Calculated properties

According to r2SCAN meta-GGA, full-Heusler Co₂HfSn has a 1D u_rms(Co) at 298 K of 0.069 Å, a 1D u_rms(Hf) at 298 K of 0.057 Å and a 1D u_rms(Sn) at 298 K of 0.061 Å.

According to r2SCAN meta-GGA, ZrCrP (210) [Pnma, #62] (P termination above Zr) has a magnetization integrated within the sphere around each topmost Cr atom of 2.97 Bohr magnetons.

In the lab, unstrained CuGaS2 (I-42d) shows a volume of 18.72 Å³/atom (diffraction). According to HSE06 hybrid DFT, chalcopyrite CuGaS2 [I-42d] (-1% uniaxial strain along [110]) has a volume of 18.8 A^3/atom.

According to r2SCAN+rVV10, hexagonal Hf(0001) grown on tetragonal BiOI(001) (remark: this method failed a lab check: work of separation) has a W_sep of 0.88 J/m^2.

According to r2SCAN + spin-orbit coupling, Y3GaC [Pm-3m] (remark: The undoped crystal's own electrons and holes change the coefficient by 10 μV/K or more up to 10²⁰ per cm³ at 300 K, up to 10²⁰ at 600 K and up to 10²¹ at 900 K, and the second set's often at heavier doping and lower temperature too. Those values, of which some even have their sign reversed, hang on the overlap, and on giving electrons and holes the same relaxation time. r2SCAN can close a real gap. HSE06 gives these bands no gap) has a Seebeck coefficient S (undoped, DOS scattering, 300 K) of 11 μV K⁻¹, a Seebeck coefficient S (undoped, DOS scattering, 600 K) of -4 μV K⁻¹ and a Seebeck coefficient S (undoped, DOS scattering, 900 K) of -23 μV K⁻¹.

At the r2SCAN + spin-orbit coupling level, BaSrMnWO₆ [F-43m, #216] shows a magnetocrystalline anisotropy K of -0.061 MJ/m³ and a MAE of -0.051 meV per magnetic atom.

At the MACE-MPA-0+D3(BJ) (machine-learned potential) level, Au₂SiS₃ [Cmc2₁, #36] (remark: doubtful: it relaxed to a cell whose proportions differ from the given one's by over 8%) shows a formation energy of -0.36 eV per atom.

According to r2SCAN+rVV10, CdSnAsP [I2₁2₁2₁, #24] (at 600 K) has a lattice thermal conductivity (κ_l) along [100] of 4.2 W/m·K, a lattice thermal conductivity κ_l in the b direction of 4.7 W/m·K and a lattice part of the thermal conductivity along c of 4.4 W/m·K.

At the r2SCAN+rVV10 level, Cs₂MnSnS₄ [Fddd, #70] shows a calculated smallest direct gap of 2.22 eV and a calculated E_gap with SO coupling of 2.22 eV.

According to optB88-vdW, BaMgAsH [P3m1, #156] (remark: doubtful) has a conduction-band effective mass of 0.32 m₀.

At the HSE06 hybrid DFT level, ordered Ga₀.₈₇₅Al₀.₁₂₅P₀.₅As₀.₅ [R3m, #160] shows a calculated widest gap in the density of states around E_F of 2.052 eV and a calculated highest occupied to lowest unoccupied eigenvalue gap of 2.052 eV.

At the r2SCAN+rVV10 level, RbTbS₂ [R-3m, #166] shows a conduction-band effective mass of 0.53 m₀.

According to r2SCAN+rVV10, C₂₈H₂₈Br₂Cd₂N₄O₁₀ (101) [P-1, #2] (half a layer of H termination above H, O, H, half a layer of H and 2 H, from the bulk band edges) has a conduction band minimum below the vacuum level of 2.73 eV.

At the r2SCAN meta-GGA level, ScMgRhPd [F-43m] shows a formation energy of -0.84 eV per atom.

According to r2SCAN meta-GGA, Fe4SnP12 [Im-3] has a Fe 3d PDOS per atom integrated over occupied states of 7.0, a barycentre of the filled part of the Fe 3d band referenced to the Fermi energy of -1.79 eV, a Sn 5s PDOS per atom integrated over occupied states of 1.8, a barycentre of the filled part of the Sn 5s band referenced to the Fermi energy of -6.09 eV, a Sn 5p PDOS per atom integrated over occupied states of 1.8 and a P 3p PDOS per atom integrated over occupied states of 3.4.

According to r2SCAN+rVV10, ordered YSb₀.₂As₀.₈ [I4/m, #87] has a N(E_F) of 0.088 per eV per atom.

At the r2SCAN meta-GGA level, V₂AuGa [P4/mmm, #123] shows an imaginary part of the dielectric constant due to interband transitions at 3 eV of 20 and an imaginary part of the dielectric constant due to interband transitions at 5 eV of 9.1.

At the r2SCAN+rVV10 level, Sr₂Mg₃Bi₄ [Cmce, #64] shows a formation energy of -0.69 eV per atom.

At the r2SCAN meta-GGA level, CuCoIrS4 [Imma] shows a magnetic moment of 0.00 μ_B/atom.

At the r2SCAN+rVV10 with HSE06 band edges level, interstitial chlorine in Na₃DyCl₆ [P2₁/c, #14] (in the growth that favours it most) (remark: further charges may be stable) shows an E_f(q = +1, E_F = E_VBM) of 0.37 eV, an E_f(q = 0, E_F = E_VBM) of 2.22 eV and an E_f(q = -1, E_F = E_VBM) of 3.89 eV.

According to r2SCAN meta-GGA, Zr₃CoNi [C2/m, #12] has an imaginary part of the dielectric constant due to interband transitions at 0.5 eV of 96, an imaginary part of the dielectric constant due to interband transitions at 0.75 eV of 72, an imaginary part of the dielectric constant due to interband transitions at 1 eV of 59, an imaginary part of the dielectric constant due to interband transitions at 1.25 eV of 44, an imaginary part of the dielectric constant due to interband transitions at 1.5 eV of 34 and an imaginary part of the dielectric constant due to interband transitions at 2 eV of 23.

At the HSE06 + spin-orbit coupling level, mobile holes (h⁺) in CaAl2Si2-type BaCd₂As₂ shows a Seebeck coefficient at 900 K and a carrier concentration of 1e+18 cm⁻³ of 558 μV K⁻¹, a Seebeck coefficient at 900 K and a carrier concentration of 1e+19 cm⁻³ of 399 μV K⁻¹, a Seebeck coefficient at 900 K and a carrier concentration of 1e+20 cm⁻³ of 220 μV K⁻¹ and a Seebeck coefficient at 900 K and a carrier concentration of 1e+21 cm⁻³ of 98 μV K⁻¹.

According to r2SCAN + spin-orbit coupling, holes in Y2CH2 [P-3m1] (remark: The undoped crystal's own electrons and holes change the coefficient by 10 μV/K or more up to 10²⁰ per cm³ at 300 K, up to 10²⁰ at 600 K and up to 10²⁰ at 900 K, and the second set's often at heavier doping and lower temperature too. Those values, of which some even have their sign reversed, hang on the overlap, and on giving electrons and holes the same relaxation time. r2SCAN can close a real gap. HSE06 gives these bands no gap) has a Seebeck coefficient at 600 K and a carrier concentration of 1e+18 cm⁻³ of -40 μV K⁻¹, a Seebeck coefficient at 600 K and a carrier concentration of 1e+19 cm⁻³ of -39 μV K⁻¹, a Seebeck coefficient at 600 K and a carrier concentration of 1e+20 cm⁻³ of -29 μV K⁻¹ and a Seebeck coefficient at 600 K and a carrier concentration of 1e+21 cm⁻³ of 13 μV K⁻¹.

According to r2SCAN meta-GGA, Ca₃PdN [Pm-3m, #221] has a CIELAB lightness L* of 68, an a* value of -1, a CIELAB yellow-blue coordinate b* of 1 and a chroma C* of 1.

At the r2SCAN+rVV10 with HSE06 band edges level, rhombohedral InSe(0001) on top of tetragonal CdSiAs₂(110) shows a valence band discontinuity ΔE_v (positive if higher in InSe) of -0.356 eV and a conduction band discontinuity ΔE_c (positive if higher in InSe) of -0.686 eV.

According to r2SCAN meta-GGA, CaYIrO₆ [P-31c, #163] has a Ca 3d PDOS at E_F (states/eV/Ca atom) of 0.028, an Y 4d PDOS at E_F (states/eV/Y atom) of 0.047, an Ir 5d PDOS at E_F (states/eV/Ir atom) of 1.12 and an O 2p PDOS at E_F (states/eV/O atom) of 0.35.

At the r2SCAN meta-GGA level, ScTaAl [P4/nmm, #129] shows a Re ε_r at 633 nm wavelength of -3.4 and an ε_2 at 633 nm of 19.

At the r2SCANh level, Rb₃Lu₅Ta₂O₁₄ [Cmcm, #63] shows a formation energy of -3.23 eV per atom.

At the r2SCAN meta-GGA level, MgRuSn [Imma, #74] shows an absorptive part ε_2 of the interband dielectric function averaged from 800 to 2500 nm of 20.

At the r2SCAN+U level, AgZnCrF₆ [P-31c, #163] shows a Cr magnetic moment of 2.42 Bohr magnetons.

At the r2SCAN meta-GGA level, Ba₈Ag₂In₃ [Cmmm, #65] shows an Ag magnetic moment of 0.05 Bohr magnetons.

According to DFT (PBEsol), AsVO₄ [I4₁/amd, #141] has a conduction-band effective mass of 0.76 m₀.